First-principles data

| Crystal | Symmetry | Case | measured | Theory | Result |
|---|---|---|---|---|---|
| chalcopyrite AgInSe2 | I-42d | +1.5% biaxial strain in the (110) plane | - | PET-OMat-S (machine-learned potential) | lowest zone-center optical phonon frequency (negative if imaginary) 29.36 1/cm |
| Y2ZnTiO6 | P21/c | - | - | r²SCAN | me* along b 1.2 m_e; electron mass 19° off the c-axis 2.6 m_e; CB effective mass me* at 19° from the a* direction 4.4 m_e |
| CoNiCuGe2 | Pmma | - | - | r²SCAN | modulus of the nickel nuclear quadrupole coupling e²Qq/h 3.96 MHz; highest zero-field quadrupole resonance frequency of the Ni nuclei 2.22 MHz; EFG tensor eigenvalue Vzz for Cu 3.94 ×10²¹ V/m²; Cu quadrupolar asymmetry parameter ηQ 0.40; modulus of the copper nuclear quadrupole coupling e²Qq/h 21.0 MHz; highest zero-field quadrupole resonance frequency of the Cu nuclei 10.8 MHz |
| UAsTe | I4/mmm | - | ordered moment 1.59 μB (for U, 4.2 K, neutron powder diffraction) | LDA | density of states within about 0.2 eV of the Fermi energy 2.338 states/eV per atom; spin polarization ratio near the Fermi energy 78.59 %; max. atomic spin moment ms 1.652 μB |
| Sr2Cu4Ge3Sb | P-4m2 | - | - | r²SCAN | EFG tensor eigenvalue Vzz for Sr 2.14 ×10²¹ V/m²; Sr quadrupolar asymmetry parameter ηQ 0.26; modulus of the strontium nuclear quadrupole coupling e²Qq/h 15.8 MHz; highest zero-field quadrupole resonance frequency of the Sr nuclei 2.61 MHz; EFG tensor eigenvalue Vzz for Sb -18.0 ×10²¹ V/m²; Sb quadrupolar asymmetry parameter ηQ 0.00 |
| RhCu3Be4 | P4/mmm | - | - | r²SCAN | cell volume per atom 9.9 Å3/atom |
| LaVSe3 | Pnma | - | - | r²SCAN | electron DOS effective mass 0.76 m_e; effective density of states in the conduction band at 300 K 1.7e+19 cm⁻³; energy separation to the next conduction band of the same spin 0.09 eV; energy of the opposite-spin conduction band minimum above the CBM 0.29 eV; mh 0.59 m_e; DOS effective mass m*_DOS (holes) 0.39 m_e |
| TiGeAs | I4mm | - | - | PBEsol | density of states within about 0.2 eV of the Fermi energy 0.349 states/eV per atom; ⟨vF⟩ 6.069 10⁵ m/s; Hill-averaged shear modulus GH 109.8 GPa; Young's modulus (Voigt–Reuss–Hill average) 252.0 GPa; C11 227.4 GPa; C12 80.31 GPa |
| Pt2Mo-type VNi2 | Immm | - | - | PBEsol+DMFT | largest local d moment surviving at long times in the paramagnet 0.216 μB; instantaneous d-shell moment (maximum over sites) 1.898 μB; effective mass enhancement 1.401 |
| BaCuO2 | P4/mmm | - | - | HSE06 | calculated minimum direct energy gap 2.00 eV |
| ordered Sc3GeSe0.5S1.5 | C2/m | - | - | r²SCAN | absorption cross section per unit volume of a small sphere in water from 400 to 700 nm 19 μm²/μm³; absorption cross section per unit volume of a small sphere in water from 700 to 1350 nm 9.7 μm²/μm³ |
| RbKSbF5 | Cmcm | - | - | HSE06 | magnetic moment per atom 0.00 μ_B/atom |